ZrWS₂Te₂ (P3m1), at a pressure of 4 GPa | rVV10 | lowest optical phonon at the zone centre (negative if imaginary) 29.21 cm⁻¹
TlHSe (P1̄) | PET-MAD-S 1.6+D3(BJ) (machine-learned potential) | lowest optical phonon at the zone centre (negative if imaginary) 29.05 cm⁻¹
CaScCu₂Pb₂ (P3̄m1), (0001)-plane biaxial strain: +1.5% | DFT (LDA) | lowest optical phonon at the zone centre (negative if imaginary) 60.61 cm⁻¹
ordered Hf₀.₂₅Zr₀.₅Ti₀.₂₅O₂ (Pm), (001)-plane biaxial strain: +2% | DFT-r2SCAN | lowest optical phonon at the zone centre (negative if imaginary) -129.2 cm⁻¹ | mean electronic relative permittivity 3.185 | long-wavelength refractive index (mean over directions) 1.785
fluorite-type SrCl₂ | HSE06+D3 | lowest optical phonon at the zone centre (negative if imaginary) 138.3 cm⁻¹
ordered In₀.₈Ga₀.₂P₀.₆Sb₀.₄ (Imm2) | DFT-PBEsol | lowest optical phonon at the zone centre (negative if imaginary) 29.69 cm⁻¹ | mean lattice thermal conductivity at 300 K 7.999 W/(m K) | mean lattice thermal conductivity at 300 K with a single isotope of each element 8.039 W/(m K)
PtSb₂ (Fm3̄m) | HSE03 | lowest optical phonon at the zone centre (negative if imaginary) 108.4 cm⁻¹
wurtzite MgSe (P6₃mc), uniaxially strained by +2.25% along [11̄00], zero transverse strain | PET-OMat-S+D3(BJ) (machine-learned potential) | lowest optical phonon at the zone centre (negative if imaginary) 55.02 cm⁻¹
Be2Si2Bi3Sb (C2) | DFT-PBEsol | lowest optical phonon at the zone centre (negative if imaginary) 53.48 cm⁻¹
Ta₂CrRu (Fm3̄m) | GAM | lowest optical phonon at the zone centre (negative if imaginary) 174.8 cm⁻¹
Zr₃Ni (P4/mmm) | rev-vdW-DF2 | lowest optical phonon at the zone centre (negative if imaginary) 105.2 cm⁻¹
BaSe₃ (P4̄2₁m) | DFT-PBEsol | lowest optical phonon at the zone centre (negative if imaginary) 59.39 cm⁻¹ | mean lattice thermal conductivity at 300 K 1.113 W/(m K) | lattice thermal conductivity across the c axis at 300 K 1.114 W/(m K) | lattice thermal conductivity along the c axis at 300 K 1.111 W/(m K) | mean lattice thermal conductivity at 300 K with a single isotope of each element 1.120 W/(m K) [experiment: thermal conductivity = 1.07 W/(m K) (polycrystal, 295 K, total thermal conductivity of a semiconductor)]
CsY₂TlTe₄ (P6̄m2) | rVV10+SOC | lowest optical phonon at the zone centre (negative if imaginary) 30.76 cm⁻¹
ZnCuGaAl (Cmme) | DFT-PBEsol | lowest optical phonon at the zone centre (negative if imaginary) 57.44 cm⁻¹ | electron-phonon coupling constant λ 0.510 | electrons' mean free path at 300 K 10.48 nm
MgSiO₃ post-perovskite | HISS | lowest optical phonon at the zone centre (negative if imaginary) 210.8 cm⁻¹
Y₃GeTe₂ (P3̄m1) | PET-OMAD-S (machine-learned potential) | lowest optical phonon at the zone centre (negative if imaginary) 80.32 cm⁻¹
HfZrMoRh (P4mm), at a pressure of 9 GPa | DFT-HSE06 | lowest optical phonon at the zone centre (negative if imaginary) 93.94 cm⁻¹
CuAgCoBr4 (I-4), +3% uniaxial strain along [110] | DFT-PBEsol | lowest optical phonon at the zone centre (negative if imaginary) 35.16 cm⁻¹
ordered CuIn₀.₅Ga₀.₅Te₂ (I4̄), at a pressure of 8 GPa | DFT-r2SCAN | lowest optical phonon at the zone centre (negative if imaginary) 39.95 cm⁻¹
LaAuIn₂Si (Imm2) | DFT-r2SCAN | lowest optical phonon at the zone centre (negative if imaginary) -57.48 cm⁻¹
Ba₂HgO₂Br₂ (C2/m), uniaxially strained by +2.4% along [001], zero transverse strain | DFT-r2SCAN | lowest optical phonon at the zone centre (negative if imaginary) 57.38 cm⁻¹ | mean electronic relative permittivity 3.571 | long-wavelength refractive index (mean over directions) 1.890
Hf₂AlSi₂ (Immm), (010)-plane biaxial strain: -1.6% | DFT-PBEsol | lowest optical phonon at the zone centre (negative if imaginary) 91.26 cm⁻¹
GaAl₂P₃ (P3m1), uniaxially strained by +3% along [0001] | DFT-PBEsol | lowest optical phonon at the zone centre (negative if imaginary) 82.75 cm⁻¹ | mean lattice thermal conductivity at 300 K 41.12 W/(m K) | lattice thermal conductivity across the c axis at 300 K 47.08 W/(m K) | lattice thermal conductivity along the c axis at 300 K 29.19 W/(m K) | mean lattice thermal conductivity at 300 K with a single isotope of each element 42.04 W/(m K)
Mn₅Pt (Cmmm) | PET-OMat-S (machine-learned potential) | lowest optical phonon at the zone centre (negative if imaginary) 55.26 cm⁻¹
Ag2BiAsSe4 (Imma) | SevenNet-l3i5 (machine-learned potential) | lowest optical phonon at the zone centre (negative if imaginary) -108.0 cm⁻¹
RbScO₂ (I4̄2d) | MACE-MPA-0 (machine-learned potential) | lowest optical phonon at the zone centre (negative if imaginary) 50.83 cm⁻¹
MgLaCu₂ (Fm3̄m), (111)-plane biaxial strain: +3.6% | DFT-PBEsol | lowest optical phonon at the zone centre (negative if imaginary) 44.46 cm⁻¹
Pt3Ni2Au (P4/mmm), at 5 GPa | SevenNet-0 (machine-learned potential) | lowest optical phonon at the zone centre (negative if imaginary) 39.30 cm⁻¹
ordered Ba₀.₂₅Sr₀.₇₅HP (Imm2) | DFT-r2SCAN | lowest optical phonon at the zone centre (negative if imaginary) -366.8 cm⁻¹ | mean electronic relative permittivity 5.312 | long-wavelength refractive index (mean over directions) 2.305
Mn₃Ru₃Pt₂Ni₂ (P4mm) | PET-OMat-S (machine-learned potential) (remark: not the ground state) | lowest optical phonon at the zone centre (negative if imaginary) 44.08 cm⁻¹
2H-Ag, (112̄0)-plane biaxial strain: -2% | HSEsol | lowest optical phonon at the zone centre (negative if imaginary) 77.26 cm⁻¹
ordered K₀.₅Na₀.₅TlO (Cm) | DFT-HSE06 | lowest optical phonon at the zone centre (negative if imaginary) 52.51 cm⁻¹